AlP2 (space group Pa-3)
functional: DFT-r2SCAN
volume: 17.6 Å³/atom

ordered InP0.5As0.5 (space group R3m), neutral indium-site vacancy (V_In) (next to 1 As and 3 P), 28-atom cell, from the pure elements
functional: DFT-PBE
defect formation enthalpy ΔHf: 3.98 eV

AsB2Sb (space group P-4m2)
functional: DFT (LDA)
volume: 15.2 Å³/atom

Si2N2O (disilicon dinitride oxide) (space group Cmc2_1), -0.5% biaxial strain in the (001) plane
functional: PBE+D3(BJ)
hole eff. mass (directional harmonic avg.): 2.556 m₀

Tl2AgBSe4 (space group Cm)
functional: r²SCAN+rVV10
D_calc: 6.36 g/cm^3
energy relative to the most stable decomposition products: 95 meV/atom
E_coh: 3.32 eV atom⁻¹

Be2F7K3 (space group C2)
functional: r²SCAN+rVV10
lowest optical phonon frequency at Γ: 34 cm-1
highest optical phonon frequency for q → 0 including the nonanalytic term: 966 cm-1

RbTaF6 (space group P6322)
functional: DFT-PBE
D_calc: 3.38 g/cm^3
energy relative to the most stable decomposition products: 1 meV/atom
E_coh: 5.26 eV atom⁻¹

ordered Sc0.5Ga0.5N (space group P3m1), -1% biaxial strain in the (0001) plane
functional: DFT-r2SCAN
volume: 12.9 Å³/atom

rock salt rubidium chloride (space group Fm-3m)
functional: PET-OMAD-S (machine-learned potential)
volume: 35.0 Å³/atom
measured: volume 35.60 Å³/atom (diffraction)

NiPd (space group I4_1/amd)
functional: DFT-PBEsol
volume: 12.6 Å³/atom

F5FeK2 (space group P4/mmm)
functional: r²SCAN+U
maximum local moment m_max: 4.04 μ_B
magnetisation μ0M: 0.00 T
min(E_non-FM) − EFM: -55 meV per magnetic atom
measured: F5FeK2 (Pna21): ordered moment 3 μB (for Fe, extrapolated to 0 K)

Cu2InS2Se2Tl (space group C2), 1 + 1 superlattice
functional: DFT-PBE
volume: 24.2 Å³/atom